Reported measurements

compound	unit cell volume (experimental)
NbC (rock salt cubic, Fm-3m, Z = 4, powder, X-ray diffraction)	89.34 Å³, or 11.17 Å³ per atom
LaNiGa2 (orthorhombic BaCuSn2 type, Cmcm, 16 atoms per cell, 100 K, Cmcm setting, single crystal X-ray diffraction)	318.5 Å³, or 19.91 Å³ per atom
Hg2Mg (C11, CaC2 type, I4/mmm, Z = 2)	128.8 Å³, or 21.47 Å³ per atom
H2CCl2 (Pbcn, Z = 4, 293 K, diffraction)	293.1 Å³, or 14.66 Å³ per atom
NpOs2 (Fd-3m, Z = 8, diffraction)	426.6 Å³, or 17.78 Å³ per atom
BaVS3 (hexagonal, P63/mmc, Z = 2, 298 K)	219.4 Å³, or 21.94 Å³ per atom
AlP2H10CN2O6F (Cmcm, Z = 4, 153 K, diffraction)	872.6 Å³, or 9.48 Å³ per atom
Ba6V4S11O5 (Pnma, Z = 4, 293 K, diffraction)	2425 Å³, or 23.32 Å³ per atom